First-principles data

Crystal & Space group & System & Method & Remark & Result & observed \\
\hline
FeIn₂O₆Sn & P1 & - & r2SCAN+U & - & G-modulus 60.3 GPa; Young's modulus E 162 GPa; Poisson's ratio 0.34; ρ 6.80 g/cc; bulk modulus (K) 166 GPa; universal elastic anisotropy (AU) 0.21 & - \\
Ca₃WO₆ (tricalcium tungstate) & R-3 & substitutional Li impurity at the Ca site, at the allowed chemical potentials that minimize its formation energy & r2SCAN with HSE06 band edges & - & formation energy in the +1 charge state with the Fermi level at the valence band maximum 1.37 eV; formation energy in the 0 charge state with the Fermi level at the valence band maximum 1.58 eV; formation energy in the -1 charge state with the Fermi level at the valence band maximum 3.17 eV & - \\
FeTi & Pm-3m & - & rev-vdW-DF2 & - & stiffness matrix element C33 401 GPa; stiffness matrix element C44 75.6 GPa; stiffness matrix element C66 75.6 GPa & C44 74.9 GPa (B2 (CsCl type), ultrasonic resonance and velocity) \\
Mg₂Te₃Zn & Cc & - & evGW0 from r2SCAN & - & evGW0 direct band gap 3.62 eV & - \\
Mo₅ScW₆ & Immm & - & r2SCAN & - & N(EF) 0.50 per eV per atom & - \\
AuZn3 & P63/mmc & - & r2SCAN & - & Au 5d orbital occupancy per atom 9.7; DOS-weighted average of E − EF over occupied Au 5d states -5.61 eV; Zn 3d orbital occupancy per atom 10; DOS-weighted average of E − EF over occupied Zn 3d states -7.71 eV & - \\
BaLa₄O₁₃Si₃ & P6₃ & - & r2SCAN & - & maximum e33 over all directions 0.21 C m⁻²; longitudinal d_max 2.1 pC/N; unsigned hydrostatic piezo coefficient dh 0.1 pC/N; longitudinal piezoelectric g constant maximised over direction 11.9 mV m/N; maximum k_t² 0.1 %; maximum thickness-shear electromechanical coupling coefficient k² 0.7 % & - \\
PaS₈Tl₃U₃ & R-3m & - & r2SCAN+rVV10 & - & conduction-band effective mass 0.55 m_0 & - \\
NTi₂Zn MAX phase & - & +2.4% strain along [1-100], no Poisson relaxation & r2SCAN & - & calculated band-gap energy 0.00 eV & - \\
SrTl(110) [Pm-3m] on a CdSiAs₂(110) [I-42d] substrate & - & - & r2SCAN+rVV10 & this method failed a lab check: work of separation & work of separation W_sep 1.30 J m⁻² & - \\
Ba2Bi2O2Se3 & C2/m & - & LDA & - & V/N 25.4 Å3/atom & Ba2Bi2O2Se3 (P21/c): volume 26.45 Å³/atom (295 K, diffraction) \\
BaCuSn & P4/nmm & - & HISS+SOC & - & V/N 29.2 Å3/atom & - \\
Ta2VCrCo2 & C2/m & - & HSE06 & - & lowest optical phonon frequency at Γ (imaginary shown as negative) 104.1 cm⁻¹ & - \\
Al₃NiPt₄ & I4/mmm & - & HSE06 & - & ΔEf -0.98 eV atom⁻¹ & - \\
filled skutterudite Fe₄Sb₁₂Yb & - & - & r2SCAN & - & DOS-weighted average of E − EF over occupied Sb 5s states -9.33 eV; Sb 5p orbital occupancy per atom 3.3; DOS-weighted average of E − EF over occupied Sb 5p states -3.14 eV & - \\
AgFe₃Pt₄ & P4/mmm & - & r2SCAN & - & ρλ along the worst axis 17.3 ×10⁻¹⁶ Ω m²; spin polarization P of the electric current 38 % & - \\